Computed values

r2SCAN, quasi-harmonic to first order, at constant pressure, with the electrons' part, if any gives OsBa<sub>2</sub>O<sub>3</sub>N in Cmcm a C<sub>p</sub>(300 K) from r2SCAN of 146.3 J/(mol K).
r2SCAN, quasi-harmonic to first order, at constant pressure, with the electrons' part, if any predicts that Y2Sc4Si6O21 in C2/m has a C<sub>p</sub>(300 K) from r2SCAN of 554 J/(mol K).
In experiments on Ba3(AsO4)2 (R-3m), the heat capacity is 257.2 J/(mol K) (298.15 K). r2SCAN, quasi-harmonic to first order, at constant pressure, with the electrons' part, if any predicts that barium arsenate (Ba<sub>3</sub>(AsO<sub>4</sub>)<sub>2</sub>) in R-3m has a C<sub>p</sub>(300 K) from r2SCAN of 261 J/(mol K).
r2SCAN, quasi-harmonic to first order, at constant pressure, with the electrons' part, if any predicts that Ga<sub>2</sub>ZnLi<sub>4</sub> in R-3m has a C<sub>p</sub>(300 K) from r2SCAN of 162.4 J/(mol K).
r2SCAN, quasi-harmonic to first order, at constant pressure, with the electrons' part, if any gives Cu<sub>4</sub>Si in I4/m a C<sub>p</sub>(300 K) from r2SCAN of 121.5 J/(mol K).
r2SCAN, quasi-harmonic to first order, at constant pressure, with the electrons' part, if any predicts that TiCu<sub>4</sub>Te<sub>4</sub> in I-42m has a C<sub>p</sub>(300 K) from r2SCAN of 218.7 J/(mol K).
r2SCAN, quasi-harmonic to first order, at constant pressure, with the electrons' part, if any predicts that magnesium cobaltite (MgCo<sub>2</sub>O<sub>4</sub>) in P4<sub>1</sub>22 has a C<sub>p</sub>(300 K) from r2SCAN of 128.1 J/(mol K).
r2SCAN, quasi-harmonic to first order, at constant pressure, with the electrons' part, if any predicts that tetragonal lithium lutetium fluoride (LiLuF4) has a C<sub>p</sub>(300 K) from r2SCAN of 127.2 J/(mol K).
r2SCAN, quasi-harmonic to first order, at constant pressure, with the electrons' part, if any predicts that beryllium silicon nitride (BeSiN<sub>2</sub>) in P-4m2 has a C<sub>p</sub>(300 K) from r2SCAN of 50.4 J/(mol K).
r2SCAN+rVV10, quasi-harmonic to first order, at constant pressure, with the electrons' part, if any gives ordered Zr<sub>0.5</sub>Ti<sub>0.5</sub>Te<sub>2</sub> in P2/m a C<sub>p</sub>(300 K) from r2SCAN of 74.1 J/(mol K).
r2SCAN, quasi-harmonic to first order, at constant pressure, with the electrons' part, if any predicts that RuY<sub>3</sub>O<sub>6</sub> in R-3 has a C<sub>p</sub>(300 K) from r2SCAN of 202 J/(mol K).
Measurements on Mg2Ca (P63/mmc) find a heat capacity of 74.31 J/(mol K) (polycrystal, 298.15 K, drop calorimetry). r2SCAN, quasi-harmonic to first order, at constant pressure, with the electrons' part, if any gives Mg<sub>2</sub>Ca in Fd-3m a C<sub>p</sub>(300 K) from r2SCAN of 74.1 J/(mol K).
r2SCAN, quasi-harmonic to first order, at constant pressure, with the electrons' part, if any gives CuSb in P6<sub>3</sub>/mmc a C<sub>p</sub>(300 K) from r2SCAN of 50.8 J/(mol K).
Measurements on Mg2V2O7 (P-1) find a heat capacity of 203.47 J/(mol K) (triclinic, 298 K). r2SCAN, quasi-harmonic to first order, at constant pressure, with the electrons' part, if any gives magnesium pyrovanadate (Mg<sub>2</sub>V<sub>2</sub>O<sub>7</sub>) in P-1 a C<sub>p</sub>(300 K) from r2SCAN of 201 J/(mol K).
r2SCAN, quasi-harmonic to first order, at constant pressure, with the electrons' part, if any gives Ni<sub>2</sub>Fe<sub>3</sub> in I4/mmm a C<sub>p</sub>(300 K) from r2SCAN of 119.5 J/(mol K).
r2SCAN, quasi-harmonic to first order, at constant pressure, with the electrons' part, if any predicts that magnesium telluride (MgTe) in F-43m has a C<sub>p</sub>(300 K) from r2SCAN of 47.0 J/(mol K).
r2SCAN, quasi-harmonic to first order, at constant pressure, with the electrons' part, if any gives Mn<sub>2</sub>ErSi<sub>2</sub> in I4/mmm a C<sub>p</sub>(300 K) from r2SCAN of 112.5 J/(mol K).
r2SCAN, quasi-harmonic to first order, at constant pressure, with the electrons' part, if any predicts that ordered TiGe<sub>0.25</sub>Si<sub>0.75</sub> in P2<sub>1</sub>/m has a C<sub>p</sub>(300 K) from r2SCAN of 43.8 J/(mol K).
r2SCAN, quasi-harmonic to first order, at constant pressure, with the electrons' part, if any gives PdFe<sub>4</sub>Nb<sub>5</sub> in C2/m a C<sub>p</sub>(300 K) from r2SCAN of 242 J/(mol K).
r2SCAN, quasi-harmonic to first order, at constant pressure, with the electrons' part, if any gives DyIr6B4 in P6/mmm a C<sub>p</sub>(300 K) from r2SCAN of 230 J/(mol K).
r2SCAN, quasi-harmonic to first order, at constant pressure, with the electrons' part, if any gives Ta<sub>2</sub>ThCaO<sub>8</sub> in C2 a C<sub>p</sub>(300 K) from r2SCAN of 234 J/(mol K).
Experiment gives Fe (Im-3m) a heat capacity of 25 J/(mol K) (bcc, 293 K). r2SCAN, quasi-harmonic to first order, at constant pressure, with the electrons' part, if any predicts that bcc Fe in Im-3m has a C<sub>p</sub>(300 K) from r2SCAN of 23.8 J/(mol K).
r2SCAN, quasi-harmonic to first order, at constant pressure, with the electrons' part, if any predicts that K2NiF4-type barium orthostannate (Ba2SnO4) has a C<sub>p</sub>(300 K) from r2SCAN of 151.2 J/(mol K).
r2SCAN, quasi-harmonic to first order, at constant pressure, with the electrons' part, if any predicts that PdIr<sub>2</sub>Sc<sub>4</sub> in R-3m has a C<sub>p</sub>(300 K) from r2SCAN of 169.4 J/(mol K).
r2SCAN, quasi-harmonic to first order, at constant pressure, with the electrons' part, if any gives NbAlO<sub>3</sub> in C2/m a C<sub>p</sub>(300 K) from r2SCAN of 87.0 J/(mol K).
r2SCAN, quasi-harmonic to first order, at constant pressure, with the electrons' part, if any gives IrLa<sub>6</sub>O<sub>12</sub> in R-3 a C<sub>p</sub>(300 K) from r2SCAN of 403 J/(mol K).
r2SCAN, quasi-harmonic to first order, at constant pressure, with the electrons' part, if any gives V-phase Ni<sub>4</sub>Nb<sub>4</sub>Si<sub>7</sub> a C<sub>p</sub>(300 K) from r2SCAN of 336 J/(mol K).
As measured, MoSi2 (I4/mmm) has a heat capacity of 63.79 J/(mol K) (298.15 K). r2SCAN, quasi-harmonic to first order, at constant pressure, with the electrons' part, if any predicts that beta-molybdenum disilicide (MoSi2) has a C<sub>p</sub>(300 K) from r2SCAN of 64.2 J/(mol K).
r2SCAN, quasi-harmonic to first order, at constant pressure, with the electrons' part, if any gives yttrium tetraboride (YB<sub>4</sub>) in P4/mbm a C<sub>p</sub>(300 K) from r2SCAN of 73.0 J/(mol K).
r2SCAN, quasi-harmonic to first order, at constant pressure, with the electrons' part, if any gives Co5Te8 in P-3m1 a C<sub>p</sub>(300 K) from r2SCAN of 316 J/(mol K).
Experiment gives MnS (α, Fm-3m) a heat capacity of 11.94 cal/(mol K) (298.15 K, calorimetry). r2SCAN, quasi-harmonic to first order, at constant pressure, with the electrons' part, if any gives zinc blende manganese sulfide (MnS) a C<sub>p</sub>(300 K) from r2SCAN of 45.4 J/(mol K).
Experiment gives ThC (Fm-3m) a heat capacity of 44 J/(mol K) (rock-salt, 298 K). r2SCAN, quasi-harmonic to first order, at constant pressure, with the electrons' part, if any predicts that rock salt thorium monocarbide (ThC) has a C<sub>p</sub>(300 K) from r2SCAN of 46.6 J/(mol K).